Q: What does r²SCAN+U+rVV10 give for SrCoCl₄ (I4₁/a, #88)?
A: The maximum spin moment within an atomic sphere is 2.62 Bohr magnetons.

Task: estimate the r²SCAN+U+rVV10 result for NH₄FePO₄·H₂O (Pc, #7).
Answer: maximum spin moment within an atomic sphere 3.43 Bohr magnetons and energy of the lowest competing magnetic order relative to the lowest altermagnetic order -0.6 meV per magnetic atom

Q: What does r2SCAN give for Ti₂V (P2₁/m, #11)?
A: The maximum spin moment within an atomic sphere is 1.68 Bohr magnetons.

Task: estimate the r²SCAN+U+rVV10 result for W₄PCl₁₁ (P1, #1).
Answer: maximum spin moment within an atomic sphere 1.76 Bohr magnetons

Task: estimate the r2SCAN result for Sr₂GdRuO₆ (I4/m, #87).
Answer: maximum spin moment within an atomic sphere 6.80 Bohr magnetons

Task: estimate the r²SCAN+rVV10 result for CmSI (R-3m, #166).
Answer: maximum spin moment within an atomic sphere 6.68 Bohr magnetons

Task: estimate the r2SCAN result for FeIr₅ (P-62m, #189).
Answer: maximum spin moment within an atomic sphere 3.20 Bohr magnetons

Task: estimate the r2SCAN result for Ca₂MnZn₃Ge₄ (P-4m2, #115).
Answer: maximum spin moment within an atomic sphere 3.83 Bohr magnetons

Task: estimate the r2SCAN result for Sc₂FeCo₂ (Immm, #71).
Answer: maximum spin moment within an atomic sphere 2.72 Bohr magnetons

Task: estimate the r2SCAN result for Ta₂MnPd₈ (C2/m, #12).
Answer: maximum spin moment within an atomic sphere 4.22 Bohr magnetons

Task: estimate the r2SCAN result for V₂Ni₅Ir (Pbam, #55).
Answer: maximum spin moment within an atomic sphere 0.75 Bohr magnetons and energy of the lowest competing magnetic order relative to the lowest altermagnetic order -21 meV per magnetic atom

Q: What does r2SCAN give for Hf₂Co₂Zn₃ (C2/m, #12)?
A: The maximum spin moment within an atomic sphere is 1.02 Bohr magnetons.

Q: What does r2SCAN give for La₄ZnIn₂ (R-3m, #166)?
A: The maximum spin moment within an atomic sphere is 0.18 Bohr magnetons.

Q: What does r2SCAN give for MnInAlS₄ (I-4, #82)?
A: The maximum spin moment within an atomic sphere is 4.22 Bohr magnetons.

Task: estimate the r2SCAN result for SrGaIrO5 (C2/c).
Answer: maximum spin moment within an atomic sphere 0.70 Bohr magnetons

Task: estimate the r2SCAN result for Sc2FeCuC (P4/mmm).
Answer: maximum spin moment within an atomic sphere 1.84 Bohr magnetons

Task: estimate the r²SCAN+U result for Sr2Co2O5 (P4/mmm).
Answer: maximum spin moment within an atomic sphere 2.82 Bohr magnetons
Experiment gives SrCoO2.5 (Ima2) an ordered moment of 3.12 μB (for Co, give or take 0.13, the larger of two, on the octahedral site, at 10 K, by neutron diffraction, on a powder).

Q: What does r²SCAN+U+rVV10 give for RbTl2CuBr5 (I4cm)?
A: The maximum spin moment within an atomic sphere is 0.35 Bohr magnetons and the energy of the lowest competing magnetic order relative to the lowest altermagnetic order is -4.3 meV per magnetic atom.

Q: What does r2SCAN give for VCr2Si (Ama2)?
A: The maximum spin moment within an atomic sphere is 0.98 Bohr magnetons and the energy of the lowest competing magnetic order relative to the lowest altermagnetic order is -4.7 meV per magnetic atom.

Q: What does r²SCAN+U give for FeV₂O₆ (P4₂nm, #102)?
A: The maximum spin moment within an atomic sphere is 3.92 Bohr magnetons and the energy of the lowest competing magnetic order relative to the lowest altermagnetic order is -20 meV per magnetic atom.

Q: What does r2SCAN give for YFeNiSi₂ (I-4m2, #119)?
A: The maximum spin moment within an atomic sphere is 1.89 Bohr magnetons.

Q: What does r2SCAN give for LaCoRhSn₂ (P4/nmm, #129)?
A: The maximum spin moment within an atomic sphere is 1.29 Bohr magnetons.

Q: What does r2SCAN give for Gd₃Bi₂O₈ (Cm, #8)?
A: The maximum spin moment within an atomic sphere is 6.87 Bohr magnetons.

Task: estimate the r²SCAN+U result for wolframite-type FeVO4 (P2/c).
Answer: maximum spin moment within an atomic sphere 3.90 Bohr magnetons
Experimentally, FeVO4 (P-1) has an ordered moment of 4.51 μB (for Fe, the largest of three sites, along the ellipse's major axis, at 2 K, by neutron diffraction).

Task: estimate the r²SCAN+rVV10 result for Na₂AgOsCl₈ (P2/m, #10).
Answer: maximum spin moment within an atomic sphere 1.37 Bohr magnetons

Task: estimate the r2SCAN result for CaBiRhO₆ (P-31c, #163).
Answer: maximum spin moment within an atomic sphere 0.87 Bohr magnetons

Task: estimate the r2SCAN result for Y₃Co₄Si₄ (I-43m, #217).
Answer: maximum spin moment within an atomic sphere 0.89 Bohr magnetons and energy of the lowest competing magnetic order relative to the lowest altermagnetic order -64 meV per magnetic atom

Task: estimate the r2SCAN result for Hf3CrB7 (Cmcm).
Answer: maximum spin moment within an atomic sphere 1.04 Bohr magnetons

Q: What does r2SCAN give for HfZrFeSi₂ (C2/m, #12)?
A: The maximum spin moment within an atomic sphere is 1.65 Bohr magnetons.

Task: estimate the r2SCAN result for LaAg₂PuO₂Se₂ (P4mm, #99).
Answer: maximum spin moment within an atomic sphere 4.37 Bohr magnetons

Q: What does r²SCAN+U give for Y₂NiF₈ (C2/m, #12)?
A: The maximum spin moment within an atomic sphere is 1.74 Bohr magnetons.

Task: estimate the r2SCAN result for Ta2Mn3Ge (P63/mmc).
Answer: maximum spin moment within an atomic sphere 2.18 Bohr magnetons and energy of the lowest competing magnetic order relative to the lowest altermagnetic order -13 meV per magnetic atom